Y2NiAlSi (space group Imm2) by r2SCAN meta-GGA => resistivity–mean free path product along the worst axis 32.7 ×10⁻¹⁶ Ω m², transport spin polarization P_t 10 %
Cu2BeSnTe4 (space group I-4), (100) surface by r2SCAN meta-GGA => surface energy per unit area 0.51 J m-2
K2Li14Pb3O14 (space group Immm) by r2SCAN meta-GGA => V_zz(K) -1.30 ×10²¹ V/m², EFG asymmetry parameter η at the K site 0.63, modulus of the potassium nuclear quadrupole coupling e²Qq/h 1.90 MHz, K NQR frequency ν_NQR (highest line) 1.01 MHz
Sr3Ti2RuO9 (space group P-3m1) by HSE06 hybrid DFT => computed minimum direct band gap 1.50 eV
alpha-Nb2C (211) (space group Pnma) by r2SCAN meta-GGA => work function 4.31 eV
Ho2InGe2 (space group P4/mbm) by r2SCAN meta-GGA => germanium 4s occupation number per atom 1.3, occupied Ge 4s band center relative to the Fermi level -9.05 eV, germanium 4p occupation number per atom 2.9, occupied Ge 4p band center relative to the Fermi level -3.21 eV
Rb2RhU3O12 (space group R-3m) by r2SCAN meta-GGA => energy separation to the next valence band of the same spin 0.00 eV
AlV2O4 (space group I4_1/amd) by r2SCAN+U => d ln M/d ln V 0.28, K 215 GPa
Pm-3m PbTiO3(100) on P-4m2 InGaP2(001) [zincblende (100)] by r2SCAN+rVV10 with HSE06 band edges => valence band step from the substrate to the film -1.49 eV, conduction band step from the substrate to the film -0.56 eV
DyFe2Al (space group P-3m1) by r2SCAN meta-GGA => atomic volume 16.7 Å³/atom
ZnIn2Se4 (space group P-42m), -1% (001) biaxial strain by r2SCAN meta-GGA => atomic volume 27.2 Å³/atom; vs expt.: unstrained ZnIn2Se4 (I-4): volume = 26.60 Å³/atom (diffraction)
Ag2Ga2TeSe3 (space group C2), on the lattice of Ag2Al2TeSe3 by HSE06 hybrid DFT => computed direct band gap 1.346 eV
Ir2S3 (space group Pbcn) by r2SCAN+SOC (remark: The undoped crystal's own electrons and holes change the coefficient by 10 μV/K or more up to 10¹⁸ per cm³ at 900 K, and the second set's often at heavier doping and lower temperature too. Those values hang on the gap, and on giving electrons and holes the same relaxation time. r2SCAN usually makes a gap too narrow) => intrinsic electron or hole concentration at 600 K 1e+16 cm⁻³, intrinsic electron or hole concentration at 900 K 6.6e+17 cm⁻³
Hg2Ru2O7 pyrochlore by r2SCAN meta-GGA => average spin moment per Ru atom including induced moments 2.45 μ_B
Mo3Al (space group Cmcm), at the lattice parameters of Ta3Al by OFR2 (remark: doubtful: a control may not isolate what it is meant to, or may not be quite as described) => density of states within about 0.2 eV of the Fermi energy 0.603 states/eV per atom
Mg2Fe3In (space group R-3m) by DFT-LDA => incompressibility 104 GPa
BiMnVO5 (space group P-1) by r2SCAN+U => modulus of the vanadium nuclear quadrupole coupling e²Qq/h 1.84 MHz, V NQR frequency ν_NQR (highest line) 0.383 MHz
CaSc2Te4 (space group P2/m) by r2SCAN+rVV10 and r2SCAN => electron–LO-phonon coupling constant α_e 0.889, stabilisation energy of the electron polaron 25 meV, polaron mass for electrons 0.53 m₀, Frohlich coupling strength for holes 0.702, hole polaron stabilization energy 20 meV, hole polaron effective mass 0.32 m₀
TaCu2Au3 (space group P4/mmm) by r2SCAN meta-GGA => N(E_F) including spin-orbit coupling 0.50 per eV per atom
Hf2SnGeO8 (space group Imm2) by vdW-DF-cx (remark: doubtful: it includes the strain energy of another functional's geometry) => configurational energy (Immm ordering taken as zero) 30.05 meV atom⁻¹
Mg2VF6 (space group P4_2/mnm) by r2SCAN+U => energy above the convex hull 4 meV atom⁻¹, mass density 3.46 g/cm3
ordered Hf0.5Zr0.5O2 (space group Pc), Sr_Hf–H_i center, ordered alloy phase by r2SCAN meta-GGA => pair binding energy ((Sr_Hf-H_i)⁻ from Sr_Hf²⁻ + H_i⁺, energy released on pairing) 0.46 eV, pair binding energy ((Sr_Hf-H_i)³⁻ from Sr_Hf²⁻ + H_i⁻, energy released on pairing) 0.42 eV
K4Zn2GeSi (space group Amm2) by r2SCAN meta-GGA => energy above the convex hull 0.0 meV atom⁻¹, cohesive energy 2.01 eV atom⁻¹, mass density 2.62 g/cm3
C9H9NO2 (space group P-1) by r2SCAN+rVV10 => V_zz(N) -6.04 ×10²¹ V/m², EFG asymmetry parameter η at the N site 0.32, modulus of the nitrogen nuclear quadrupole coupling e²Qq/h 2.99 MHz, N NQR frequency ν_NQR (highest line) 2.48 MHz